First-principles data

When CaMnF6 (R-3, #148) (-4.5% uniaxial deformation along [0001]) is calculated with optB86b-vdW+U, the largest local magnetic moment (spin contribution) is 2.906 μ_B. We ran hybrid DFT (HSE06) on a thin (100)-oriented layer of silver nickelate (AgNiO2) (thickness: approx. 10 Å, indexing: ordered cell, substitution: S for outermost O) and found that its largest local magnetic moment (spin contribution) is 0.949 μ_B. When silver hexachlororhenate (Ag2ReCl6) (Fm-3m, #225) is calculated with SCAN, the largest local magnetic moment (spin contribution) is 2.224 μ_B. We ran hybrid DFT (HSE06) on cerium fluorosulfide (CeSF) (P4/nmm, #129) and found that its largest local magnetic moment (spin contribution) is 0.973 μ_B. When VTe2 (P63mc) (+2.25% biaxial strain in the (0001) plane) is calculated with hybrid DFT (HSE06), the largest local magnetic moment (spin contribution) is 1.810 μ_B. When KOsOCl4 (C2/m, #12) (+1.6% uniaxial deformation along [010]) is calculated with MVS (remark: doubtful: the k-mesh, or the interpolation on it, may be too coarse), the largest local magnetic moment (spin contribution) is 0.682 μ_B. When the (110) surface of NaMnSi2O6 (C2/c) (12.6 Å film) is calculated with DFT (PBEsol), the largest local magnetic moment (spin contribution) is 3.312 μ_B. We ran r2SCAN+rVV10 on cobalt(II) chloride (CoCl2) (Fm-3m, #225) (remark: not the ground state) and found that its largest local magnetic moment (spin contribution) is 2.611 μ_B and its ΔE relative to R-3m is 371.3 meV/atom. As measured, CoCl2 (rhombohedral, R-3m) has an ordered moment of 3.1 μB (for Co, neutron diffraction). We ran hybrid DFT (HSE06) on GdOCl (P4/nmm) (+3% uniaxial strain along [001], other dimensions held) and found that its largest local magnetic moment (spin contribution) is 6.848 μ_B. When CsLiMnTe2 (I-4m2, #119) (biaxially strained by -0.8% in the (001) plane) is calculated with LDA+U+SOC (remark: not the ground state), the largest local magnetic moment (spin contribution) is 4.519 μ_B and the maximum absolute m_orb over all atomic sites is 0.018 μ_B. When LaCrCl2F4 (I4/mmm) (+2% biaxial strain in the (001) plane) is calculated with SOGGA11, the largest local magnetic moment (spin contribution) is 2.779 μ_B, the E_MCA (positive: easy axis, negative: easy plane) is 0.002 meV/atom, the MAE density (easy axis if positive) is 0.016 MJ/m³ and the M_orb for the most magnetic atomic species is -0.047 μ_B. We ran hybrid DFT (HSE06) on TiMnO3 (R3c) (remark: not the ground state) and found that its largest local magnetic moment (spin contribution) is 4.554 μ_B. Experimentally, TiMnO3 (R3c) has an ordered moment of 3.9 μB (for Mn, at 2 K, by neutron diffraction).